| Compound | Symmetry | Case | Theory | Result | measured |
|---|---|---|---|---|---|
| CdSn2Se2Te | #156 | biaxially strained by -1.5% in the (0001) plane | GGA-PBEsol | electronic density of states near the Fermi level (within about 0.2 eV) 0.074 states/eV per atom; strain energy 2.543 meV/atom; average of the two in-plane principal stresses (tension taken as positive) -1.037 GPa | - |
| MnPdN2 | #122 | - | rSCAN | electronic density of states near the Fermi level (within about 0.2 eV) 0.779 states/eV per atom | - |
| AuSn | #11 | - | LDA (VWN) | electronic density of states near the Fermi level (within about 0.2 eV) 0.406 states/eV per atom; mean magnitude of the group velocity on the Fermi surface 9.549 10⁵ m/s | - |
| Cr3B4 | Immm | -2.4% uniaxial strain along [001], other dimensions held | GGA-PBEsol | electronic density of states near the Fermi level (within about 0.2 eV) 0.648 states/eV per atom; strain energy 9.729 meV/atom; σ (uniaxial, tension positive) -16.92 GPa | - |
| Cd4SnSe2Te3 | #44 | with the lattice vectors of Pb4SnSe2Te3 | r²SCAN | electronic density of states near the Fermi level (within about 0.2 eV) 0.111 states/eV per atom | - |
| Y4RuAg3 | #123 | - | r2SCAN+rVV10 | electronic density of states near the Fermi level (within about 0.2 eV) 0.682 states/eV per atom | - |
| UPt2Si2 | P4/nmm | - | HSE06 | electronic density of states near the Fermi level (within about 0.2 eV) 0.301 states/eV per atom; near-E_F spin polarization 0.92 %; maximum local spin moment 2.030 μ_B | ordered moment = 1.93 μB (tetragonal CaBe2Ge2-type, single crystal, for U, 2.3 K, unpolarized neutron diffraction) |
| FeSi | P63/mmc | started as wurtzite | LDA | electronic density of states near the Fermi level (within about 0.2 eV) 1.261 states/eV per atom; mean magnitude of the group velocity on the Fermi surface 2.302 10⁵ m/s; near-E_F spin polarization -41.95 %; maximum local spin moment 1.026 μ_B | - |
| Ni3Co7 | #12 | - | r²SCAN | electronic density of states near the Fermi level (within about 0.2 eV) 0.851 states/eV per atom; near-E_F spin polarization -68.99 %; maximum local spin moment 1.938 μ_B | - |
| LaMnIn5 | #123 | biaxially strained by +1% in the (100) plane | rMS-RPBEl | electronic density of states near the Fermi level (within about 0.2 eV) 0.543 states/eV per atom; near-E_F spin polarization -16.64 %; maximum local spin moment 3.409 μ_B | - |
| Ti4Co3Cu | Pmmm | +4.5% shear strain between [100] and [010] | WC | electronic density of states near the Fermi level (within about 0.2 eV) 1.063 states/eV per atom; near-E_F spin polarization 21.89 % | - |
| YPt2Sn | #194 | - | HSE06 | electronic density of states near the Fermi level (within about 0.2 eV) 0.324 states/eV per atom | - |